DFT-r2SCAN run on Al7CuCa2 (#115) finished: volume per atom = 20 A^3/atom
DFT-r2SCAN run on Sr2PN (Cm) finished: volume per atom = 27 A^3/atom
r²SCAN+U run on WScSr2O6 (#2) finished: volume per atom = 13 A^3/atom
DFT-r2SCAN run on V2Hf6Ge (#140) finished: volume per atom = 20 A^3/atom
DFT-r2SCAN run on tristrontium silicate (Sr3SiO5) (#130) finished: volume per atom = 14 A^3/atom; vs experiment: volume = 14.45 Å³/atom (diffraction)
MACE-MPA-0 (machine-learned potential) run on Ca3SiO (#74), ε_biax = -3% in the (010) plane finished: volume per atom = 21 A^3/atom; vs experiment: unstrained Ca3SiO (Pnma): volume = 20.98 Å³/atom (diffraction)
SevenNet-l3i5 (machine-learned potential) run on LiV3 (#65) finished: volume per atom = 14 A^3/atom
DFT-r2SCAN run on Al2ZnCuLa (#44) finished: volume per atom = 19 A^3/atom